Calculated properties

We ran optB88-vdW on wolframite NiWO4 and found that its ΔE_f is -1.92 eV atom⁻¹. In the lab, it shows a formation enthalpy of -1130 kJ/mol (298 K, Kubaschewski's thermochemical tables).
We ran r2SCAN+rVV10 on Na5AuSe12 in P21 and found that its ΔE_f is -0.59 eV atom⁻¹.
We ran r²SCAN on Ta2NbO7F in Cmmm and found that its ΔE_f is -3.09 eV atom⁻¹.
When Hf2PdSi2 in Immm is calculated with DFT-LDA, the ΔE_f is -0.93 eV atom⁻¹.
When cubic K3Sb in Fm-3m is calculated with r2SCAN+rVV10, the ΔE_f is -0.55 eV atom⁻¹. Experiment gives K3Sb (hexagonal DO18, P63/mmc) a formation enthalpy of -188 kJ/mol (298 K).
We ran r²SCAN on PuPoO4 in I4_1/amd and found that its ΔE_f is -2.29 eV atom⁻¹.
When FeSb2O4 in P4_2/mbc is calculated with r2SCAN+rVV10, the ΔE_f is -1.42 eV atom⁻¹.
We ran MACE-MPA-0 (machine-learned potential) on ordered Ba0.5Sr0.5Al2O4 in P1 and found that its ΔE_f is -3.20 eV atom⁻¹.
We ran HSE on GaAl4P2As3 in R3m and found that its ΔE_f is -0.63 eV atom⁻¹.
When cassiterite (SnO2) is calculated with r²SCAN, the ΔE_f is -1.87 eV atom⁻¹. As measured, it has a formation enthalpy of -577.6 kJ/mol (298 K).
We ran r²SCAN on La2Pt3Ga5 in Ibam and found that its ΔE_f is -1.02 eV atom⁻¹.
We ran GGA-PBEsol on ordered Sb3Te1.5Se0.5 in Pm and found that its ΔE_f is -0.06 eV atom⁻¹.
When Ba2RhGa3 in P6_3/mmc is calculated with r²SCAN, the ΔE_f is -0.53 eV atom⁻¹.
We ran r²SCAN on MgScAlSe4 in Imma and found that its ΔE_f is -1.46 eV atom⁻¹.
When Y2(CN2)NI in Cmmm is calculated with r²SCAN, the ΔE_f is -1.36 eV atom⁻¹.
We ran r²SCAN on La2CuAu4Ga3 in P-4m2 and found that its ΔE_f is -0.68 eV atom⁻¹.
We ran r²SCAN on a random alloy of TaIr1.5Co1.5 in Pm-3m and found that its ΔE_f is -0.40 eV atom⁻¹.
When BaMgSbF7 in P2_1/c is calculated with r²SCAN, the ΔE_f is -3.37 eV atom⁻¹.
We ran vdW-DF on ordered WPtS3Te0.5Se0.5 in Cm (remark: doubtful: it includes the strain energy of another functional's geometry) and found that its ΔE_f is -0.35 eV atom⁻¹.
We ran r2SCAN+rVV10 on Sr3Cu in Cmcm and found that its ΔE_f is 0.04 eV atom⁻¹.
When Pd12CuAu6 in R-3 is calculated with r²SCAN, the ΔE_f is -0.07 eV atom⁻¹.
We ran r²SCAN on Zr2CdTl in P4/mmm and found that its ΔE_f is -0.17 eV atom⁻¹.
We ran r2SCAN+rVV10 on WO(P2O7) in C2/m and found that its ΔE_f is -2.29 eV atom⁻¹.
We ran r²SCAN on GdSeF in P4/nmm and found that its ΔE_f is -3.16 eV atom⁻¹.